formula; space group; case; method; volume [Å3/atom]; measured
Ga2S (digallium monosulfide); P-3m1; -; HSE06+D3; 17.7; -
PtTi2S6; C2/m; at 6 GPa; HSE06+D3(BJ); 16.7; -
BSe (boron monoselenide); P-3m1; -; rVV10; 16.8; -
Ge2Si; P-3m1; -1.5% biaxial strain in the (0001) plane; PBEsol; 21.3; -
InTaRu2; Fm-3m; -; r2SCAN+rVV10; 15.7; -
CuHf32C28S8; P3m1; -; r2SCAN; 14.0; -
Pb2Ti4C3; P-3m1; -; r2SCAN; 15.4; -
AgLa2Si3; P-6m2; -; r2SCAN; 22.8; -
InAg2CuY4; R-3m; -; PET-MAD-S 1.6 (machine-learned potential); 23.8; -
C11H18Cl3N3O3; Pc; -; r2SCAN+rVV10; 9.7; -
anti-CdI2-type Ti2O; P-3m1; -; LDA; 11.6; -
MoTa7; I4/mmm; -; TM; 17.6; -
CdI2-type germanium(II) iodide; P-3m1; +1.5% biaxial strain in the (0001) plane; LDA; 33.6; unstrained GeI2 (P-6m2): volume 32.94 Å³/atom (diffraction)
Ni4Mg2C; I41/amd; -; PBEsol; 11.5; -
chalcopyrite silver gallium disulfide; I-42d; -1.5% biaxial strain in the (001) plane; r2SCAN; 21.3; unstrained AgGaS2 (I-42d): volume 21.30 Å³/atom (diffraction)
Pb2CGe; R3m; +0.75% uniaxial strain along [0001]; PBEsol; 24.7; -